DFT results

Calculations on YTiB4 in P6/mmm with r2SCAN, harmonic yield a band-edge frequency ratio f_upper/f_lower of the first phononic bandgap calculated with r2SCAN (1 if no gap exists) of 1.19, a r2SCAN zero-point vibrational energy of 89.5 meV/atom and a r2SCAN vibrational entropy at 298 K of 72.0 J/(mol K).
Calculations on KCu2F5 in Cmmm with harmonic phonons (r2SCAN, with PBEsol's Born charges) yield a band-edge frequency ratio f_upper/f_lower of the first phononic bandgap calculated with r2SCAN (1 if no gap exists) of 1, a r2SCAN zero-point vibrational energy of 43.4 meV/atom, a r2SCAN vibrational entropy at 298 K of 226.4 J/(mol K) and a harmonic phonon specific heat C_ph at 298 K using the r2SCAN functional of 175.2 J/(mol K).
With r2SCAN+rVV10, harmonic, we obtain for TlCuS in P4/nmm (element: Cu) a band-edge frequency ratio f_upper/f_lower of the first phononic bandgap calculated with r2SCAN (1 if no gap exists) of 1.25, a r2SCAN zero-point vibrational energy of 20.9 meV/atom, a r2SCAN vibrational entropy at 298 K of 143.4 J/(mol K), a harmonic phonon specific heat C_ph at 298 K using the r2SCAN functional of 72.3 J/(mol K), a centroid of the Cu-projected phonon DOS calculated with r2SCAN of 87 1/cm and a 1D u_rms(Cu) at 298 K (r2SCAN) of 0.218 Å. In experiments on it, the standard entropy is 132.4 J/(mol K) (298 K, EMF of cells with a Cu+ solid electrolyte).
Calculations on Sc2Cr3O12 (scandium(III) chromate) in P213 with r2SCAN, harmonic yield a band-edge frequency ratio f_upper/f_lower of the first phononic bandgap calculated with r2SCAN (1 if no gap exists) of 1.04, a r2SCAN zero-point vibrational energy of 76.9 meV/atom and a r2SCAN vibrational entropy at 298 K of 350 J/(mol K).
With r2SCAN+D4, harmonic, we obtain for (SOCl2)2(Cl2) in P-1 a band-edge frequency ratio f_upper/f_lower of the first phononic bandgap calculated with r2SCAN (1 if no gap exists) of 1.4, a r2SCAN zero-point vibrational energy of 46.7 meV/atom, a r2SCAN vibrational entropy at 298 K of 383 J/(mol K) and a harmonic phonon specific heat C_ph at 298 K using the r2SCAN functional of 212 J/(mol K).
Calculations on Li2ZrBr4Cl2 in Cc with r2SCAN, harmonic yield a band-edge frequency ratio f_upper/f_lower of the first phononic bandgap calculated with r2SCAN (1 if no gap exists) of 1.06, a r2SCAN zero-point vibrational energy of 27.1 meV/atom and a r2SCAN vibrational entropy at 298 K of 352.8 J/(mol K).
Calculations on Hf17Pd17Sn16H4 in I-4 (element: Sn) with r2SCAN, harmonic yield a band-edge frequency ratio f_upper/f_lower of the first phononic bandgap calculated with r2SCAN (1 if no gap exists) of 1.14, a r2SCAN zero-point vibrational energy of 35.7 meV/atom, a r2SCAN vibrational entropy at 298 K of 1890 J/(mol K), a centroid of the Sn-projected phonon DOS calculated with r2SCAN of 144 1/cm and a tin mean force constant ⟨F⟩ calculated with r2SCAN of 159 N/m.
Calculations on VNiB3 in Cmcm (element: Ni) with r2SCAN, harmonic yield a band-edge frequency ratio f_upper/f_lower of the first phononic bandgap calculated with r2SCAN (1 if no gap exists) of 1.28, a r2SCAN zero-point vibrational energy of 89.7 meV/atom, a r2SCAN vibrational entropy at 298 K of 65.0 J/(mol K), a centroid of the Ni-projected phonon DOS calculated with r2SCAN of 207 1/cm, a nickel mean force constant ⟨F⟩ calculated with r2SCAN of 165 N/m and a 1D u_rms(Ni) at 0 K (r2SCAN) of 0.0388 Å.
Calculations on KNa2AgBr4 in I-4m2 (element: Ag) with r2SCAN+rVV10, harmonic yield a band-edge frequency ratio f_upper/f_lower of the first phononic bandgap calculated with r2SCAN (1 if no gap exists) of 1.07, a r2SCAN zero-point vibrational energy of 18.4 meV/atom, a r2SCAN vibrational entropy at 298 K of 381.6 J/(mol K), a centroid of the Ag-projected phonon DOS calculated with r2SCAN of 48 1/cm, a silver mean force constant ⟨F⟩ calculated with r2SCAN of 19 N/m and a 1D u_rms(Ag) at 0 K (r2SCAN) of 0.0634 Å.
Calculations on CuNbO3F in P-1 with harmonic phonons (r2SCAN, with PBEsol's Born charges) yield a band-edge frequency ratio f_upper/f_lower of the first phononic bandgap calculated with r2SCAN (1 if no gap exists) of 1.14, a r2SCAN-calculated lowest optical vibrational frequency at Γ (minus sign for imaginary modes) of 100 1/cm and a harmonic phonon specific heat C_ph at 298 K using the r2SCAN functional of 115.8 J/(mol K).
Calculations on ZrP (zirconium monophosphide) in Fm-3m (at: L) with r2SCAN, harmonic yield a band-edge frequency ratio f_upper/f_lower of the first phononic bandgap calculated with r2SCAN (1 if no gap exists) of 2.16, a r2SCAN zero-point vibrational energy of 41.9 meV/atom, a r2SCAN vibrational entropy at 298 K of 55.0 J/(mol K) and a lowest phonon frequency at the L point (r2SCAN, negative values indicate imaginary modes) of 68 1/cm.
Calculations on CoNiBeSi in F-43m with r2SCAN, harmonic yield a band-edge frequency ratio f_upper/f_lower of the first phononic bandgap calculated with r2SCAN (1 if no gap exists) of 1.33, a r2SCAN zero-point vibrational energy of 56.9 meV/atom and a r2SCAN vibrational entropy at 298 K of 78.0 J/(mol K).